Computed values

* NaLiTe in P6_3mc, No. 186: r2SCAN+rVV10 net magnetic moment μ 0.0 Bohr magnetons per atom
* B2 ScCu: GGA-PBEsol V/N 17 Å³ per atom [measured: volume 17.26 Å³/atom (diffraction)]
* PdZn2 in Pnma, No. 62, wavelength: 633, thickness: 10: r²SCAN smallest eigenvalue of the plasma frequency tensor 5.14 eV, median-to-maximum ratio of the plasma frequencies along the three principal axes 0.70, reflectivity at 633 nm 73 %, −Re(ε)/Im(ε) at a wavelength of 633 nm 0.65, CIE 1976 lightness (L*) 88, a* value -3
* AgMo6S8 in R-3: r²SCAN density 5.69 g/cc, energy above the lowest-energy combination of other phases 31 meV per atom, cohesive energy 4.77 eV/atom, electronic DOS g(EF) 0.53 per eV per atom